Calculations on CsKTe3 in No. 36 with DFT (r2SCAN) yield a cell volume per atom of 42.8 Å3/atom.

Calculations on GeSi9 in R3m with HSE06+D3 yield a cell volume per atom of 19.8 Å3/atom.

Experimentally, unstrained C4H4N8O2 (P21/c) has a volume of 10.03 Å³/atom (153 K, diffraction). With rVV10, we obtain for C4H4N8O2 in No. 14 (+1.2% axial strain in the [001] direction) a cell volume per atom of 9.9 Å3/atom.

With DFT (PBEsol), we obtain for PbZn4S3Se2 in No. 12 a cell volume per atom of 19.1 Å3/atom.

Calculations on KNpF8 in No. 129 with DFT (r2SCAN) yield a cell volume per atom of 14.6 Å3/atom.

With DFT (PBEsol), we obtain for Mg2Hg4Se4TeS in No. 8 a cell volume per atom of 28.3 Å3/atom.

With r2SCAN+U, we obtain for AcMn3Cr4O12 in No. 204 a cell volume per atom of 10.3 Å3/atom.

With CHGNet 0.3.0 (machine-learned potential), we obtain for Cd4FeOSe4 in I-4 a cell volume per atom of 25.4 Å3/atom.

Calculations on Ti3Se in No. 63 with DFT (r2SCAN) yield a cell volume per atom of 16.3 Å3/atom.

With DFT (r2SCAN), we obtain for AlCr2VS6 in No. 146 a cell volume per atom of 17.3 Å3/atom.

Calculations on SiH2Br2 in No. 15 (at 4 gigapascals) with r2SCAN+D3(BJ) yield a cell volume per atom of 17.2 Å3/atom.

Calculations on Ra6S5 in No. 12 with r2SCAN+rVV10 yield a cell volume per atom of 39.2 Å3/atom.